CsCl-type KI; SCAN; V/N: 39 Å^3/atom [experiment: KI (Fm-3m): volume = 44.09 Å³/atom (diffraction)]
ordered Hf0.5Zr0.5SiO4 (I-4m2, No. 119); DFT (PBEsol); V/N: 11 Å^3/atom
zinc-blende ZnS (F-43m), +1% biaxial strain in the (001) plane; PET-OMAD-S (machine-learned potential); V/N: 19 Å^3/atom [experiment: unstrained ZnS (F-43m): volume = 19.09 Å³/atom (diffraction)]
gamma-TiAl (P4/mmm), -0.8% uniaxial strain along [110]; DFT (PBEsol); V/N: 16 Å^3/atom
F3 O4 P1 Sn3 (R3, No. 146); r2SCAN meta-GGA; V/N: 17 Å^3/atom [experiment: volume = 17.34 Å³/atom (diffraction)]
Cl1 F1 O3 Si2 (P3, No. 143); vdW-DF-cx; V/N: 20 Å^3/atom
Cs1 Hg4 Y1 (P6/mmm, No. 191); r2SCAN meta-GGA; V/N: 32 Å^3/atom
Ag1 Cs2 I6 Sb1 (I4/m, No. 87); r2SCAN+rVV10; V/N: 42 Å^3/atom
Ni3InPbS2 (R-3m); r2SCAN meta-GGA; V/N: 17 Å^3/atom
Na2 O6 Ta1 W1 (P4/mmm, No. 123); r2SCAN+rVV10; V/N: 12 Å^3/atom
N2 Na1 Ta1 (Cm, No. 8); r2SCAN meta-GGA; V/N: 12 Å^3/atom
MoSi2-type Au2Al; r2SCAN meta-GGA; V/N: 16 Å^3/atom
As1 I1 Zn2 (I-42d, No. 122); r2SCAN+rVV10; V/N: 27 Å^3/atom
SmInSn2 (P4/mmm); DFT (PBEsol); V/N: 25 Å^3/atom
Ba2 Nb1 O6 Sb1 (R3, No. 146); r2SCAN+rVV10; V/N: 16 Å^3/atom
BaPaO2N (P4/mbm); r2SCAN meta-GGA; V/N: 17 Å^3/atom
NaCoBeH6 (P3m1); DFT (PBEsol); V/N: 10 Å^3/atom
K1 N2 Nb1 (I-42d, No. 122); r2SCAN meta-GGA; V/N: 18 Å^3/atom
KMgCl3 (Pm-3m); HSE06 hybrid DFT; V/N: 25 Å^3/atom
Li4 S5 Y3 (R-3m, No. 166); r2SCAN+rVV10; V/N: 18 Å^3/atom
Co1 F3 (Pnma, No. 62); r2SCAN+U; V/N: 12 Å^3/atom [experiment: Co1 F3 (R-3c): volume = 12.09 Å³/atom (diffraction)]
cubic InP (F-43m, No. 216); DFT-LDA; V/N: 25 Å^3/atom [experiment: volume = 25.03 Å³/atom (diffraction)]
Hf1 Ni1 Si4 (Amm2, No. 38), under 4 GPa; r2SCAN+rVV10; V/N: 14 Å^3/atom
Pt3AgB (P3m1); DFT (PBE); V/N: 14 Å^3/atom
Bi1 Fe2 K1 O5 (P4/mmm, No. 123); r2SCAN+rVV10; V/N: 13 Å^3/atom
Al2 N4 Sc1 Y1 (P4mm, No. 99); SevenNet-l3i5+D3(BJ) (machine-learned potential); V/N: 11 Å^3/atom
Fe1 K1 S5 Y2 (P3m1, No. 156); r2SCAN meta-GGA; V/N: 24 Å^3/atom
LiPN2 (I-42d), at 10 GPa; DFT (PBEsol); V/N: 9 Å^3/atom [experiment: LiPN2 (I-42d) at ambient pressure: volume = 9.31 Å³/atom (diffraction)]
ZrTi2Sn (P42/mmc), no spin; r2SCAN meta-GGA; V/N: 19 Å^3/atom
PmAg5Zn (P42/mmc); DFT (PBEsol); V/N: 18 Å^3/atom
ZrAsTe (Immm); r2SCAN meta-GGA; V/N: 24 Å^3/atom
K1 Ni1 O6 Sn2 (C2/m, No. 12); r2SCAN meta-GGA; V/N: 16 Å^3/atom